First-principles data

tetragonal Sn₂Cu₂Ba (space group I4/mmm) / r²SCAN / field gradient Vzz (Ba): 0.53 ×10²¹ V/m² / field gradient's asymmetry (Ba): 0.00 / quadrupole coupling size (Ba): 3.02 MHz / highest NQR line (Ba): 1.51 MHz / field gradient Vzz (Cu): -0.71 ×10²¹ V/m² / field gradient's asymmetry (Cu): 0.00
tetragonal AlCa₂O₃F (space group P4/nmm) / HSE / calculated band gap: 5.43 eV
hexagonal SnS (tin(II) sulfide) (space group P6₃mc), lattice fixed to that of SnSe / HSE / calculated band gap: 0.87 eV; vs experiment: unstrained SnS (orthorhombic, Pnma): band gap = 1.08 eV
Ag2HgGeTe4 (space group I-4) / r2SCAN+rVV10 / field gradient Vzz (Ge): 0.30 ×10²¹ V/m² / field gradient's asymmetry (Ge): 0.00 / quadrupole coupling size (Ge): 1.43 MHz / highest NQR line (Ge): 0.238 MHz / field gradient Vzz (Te): 44.6 ×10²¹ V/m² / field gradient's asymmetry (Te): 0.49
tetragonal RbAlF₄ (100)/4H SiC (101̄0) heterojunction, lattice match 2 / r2SCAN+rVV10 with HSE06 band edges / valence offset (film less substrate): -5.80 eV / conduction offset (film less substrate): 0.718 eV
orthorhombic CaSiO₃ (calcium metasilicate) (space group Cmcm) / r²SCAN / energy of formation: -2.98 eV/atom; vs experiment: CaSiO3 (wollastonite, P-1): formation enthalpy = -383.2 kcal/mol (298 K)
orthorhombic ZnNiCa (space group Pnma) / r²SCAN / calculated band gap: 0.00 eV
La2AuGe3 (space group Fmmm) / r²SCAN / interband ε2 (0.5 eV): 53 / interband ε2 (0.75 eV): 25 / interband ε2 (1 eV): 27 / interband ε2 (1.25 eV): 25 / interband ε2 (1.5 eV): 25 / interband ε2 (2 eV): 18
monoclinic SnGeOF₂ (space group C2/m) / r2SCAN and r2SCAN+rVV10 / static permittivity: 12.2
cubic Ti₂Sc₂O₇ (space group Fd3̄m) / rigid-ion Morse (force field) / bulk modulus: 184 GPa
tetragonal Zn₃Ag₂Nb (space group P4/mmm) / r²SCAN / elastic constant (C11): 206 GPa / elastic constant (C12): 66.0 GPa / elastic constant (C13): 102 GPa / elastic constant (C33): 138 GPa / elastic constant (C44): 69.0 GPa / elastic constant (C66): 18.0 GPa
monoclinic In₄Al₃P₆Bi (space group Cm) / PET-MAD-S 1.6 (machine-learned potential) / shear modulus (Hill average): 32.92 GPa / Young's modulus (Hill average): 84.55 GPa / Poisson's ratio (Hill average): 0.284 / longitudinal speed of sound in a polycrystal: 4.937 km/s / transverse speed of sound in a polycrystal: 2.711 km/s / elastic Debye temperature: 308.7 K
CuAu2AlTe4 (space group I-42m) / r2SCAN+rVV10 / elastic constant (C11): 67.7 GPa / elastic constant (C12): 58.0 GPa / elastic constant (C13): 57.4 GPa / elastic constant (C33): 84.2 GPa / elastic constant (C44): 20.9 GPa / elastic constant (C66): 19.6 GPa
orthorhombic Al₂CuSr₂ (space group Immm) / r²SCAN / interband ε2 (0.5 eV): 30 / interband ε2 (0.75 eV): 37 / interband ε2 (1 eV): 31 / interband ε2 (1.25 eV): 25 / interband ε2 (1.5 eV): 19 / interband ε2 (2 eV): 11
U2Ni3Si6 (space group Cmmm) / r²SCAN / ratio of the second-greatest to the greatest of the three principal plasma energies: 0.95 / share of sunlight that a flat surface absorbs: 46 % / transmittance of daylight through a film 10 nm thick: 24 % / plasmonic quality −ε1/ε2 at 633 nm: 0.00 / reflectance at 633 nm: 51 % / contrast of the reflectance between polarisations at 633 nm: 4 points
Na3Mn2Cl8 (space group C2/m) / r2SCAN+U+rVV10 / energy of formation: -1.67 eV/atom
orthorhombic Ga₆Ca₅O₁₄ (space group Cmc2₁) / r²SCAN / r2SCAN gap without the coupling: 3.83 eV
monoclinic CuNa₂KF₆ (space group P2₁/c) / r²SCAN / calculated band gap: 2.15 eV
TlAsSe2 (space group P21/c), on the r2SCAN+rVV10 structure / HSE06 with spin-orbit coupling / calculated least direct gap: 1.41 eV
tetragonal ZnCu₄ (space group I4/m) / r²SCAN / electrons per atom (filled shells, Cu 3d): 9.8 / band centre from the Fermi level (filled shells, Cu 3d): -3.17 eV / electrons per atom (filled shells, Zn 3d): 10 / band centre from the Fermi level (filled shells, Zn 3d): -7.72 eV
orthorhombic Mg₁₀Si₃O₁₈H₄ (space group Pnn2) / LDA / energy of formation: -2.83 eV/atom; vs experiment: Mg10Si3O18H4 (superhydrous B, Pnnm): formation enthalpy = -9328 kJ/mol, or -2.762 eV/atom (298 K, drop-solution calorimetry)
YTaN2O (space group Fmmm) / HSE / calculated band gap: 1.71 eV; vs experiment: YTaN2O (alloy, Pnma): band gap = 2.1 eV (diffuse reflectance)
rhombohedral LaScO₃ (lanthanum scandate) (space group R3̄c) / r²SCAN / density: 5.79 g/cm³; vs experiment: LaScO3 (perovskite, Pnma): density = 5.786 g/cm³ (from unit-cell volume)
trigonal SrBa₂As₂ (space group P3̄m1) / WC / energy of formation: -1.17 eV/atom